Computed values

When beta-molybdenum digermanide in I4/mmm, #139 (-2.4% biaxial strain in the (100) plane) is calculated with WC, the volume is 14.5 Å³/atom. As measured, unstrained MoGe2 (Pnma) has a volume of 15.65 Å³/atom (diffraction).